[r2SCAN] K2MnAs (space group No. 129): crystallographic density D_x = 2.20 g/cm³, decomposition energy (negative if stable) = 46 meV/atom, atomization energy per atom = 2.42 eV atom⁻¹, density of states at the Fermi energy = 0.40 per eV per atom
[r2SCAN+rVV10, from the Fermi surface] ZrSb (space group No. 63): average plasma frequency ω_p = 2.10 eV
[LAK] GaBPSb (space group No. 156): electron effective mass m* = 0.38 mₑ
[r2SCAN+U] BiCrO3 (space group No. 33): crystallographic density D_x = 8.69 g/cm³, decomposition energy (negative if stable) = 20 meV/atom [experimental value: BiCrO3 (perovskite, C2/c): density 8.715 g/cm³ (from unit-cell volume)]
[r2SCAN] Ti2BSb (space group No. 194): volume = 15.8 Å3/atom
[PET-MAD-S 1.6 (machine-learned potential)] nitratine (NaNO3) (space group R-3c), -2% biaxial strain in the (0001) plane: wavenumber of the lowest-lying optical phonon at the Brillouin zone centre (negative if imaginary) = 82.06 cm^-1
[CHGNet 0.3.0+D3(BJ) (machine-learned potential)] PtS2 (space group No. 164), sheet, 5 layers: cleavage energy E_cl = 0.68 J/m2
[r2SCAN] Th3P4-type Th3Sb4: volume = 30.3 Å3/atom [experimental value: volume 29.51 Å³/atom (diffraction)]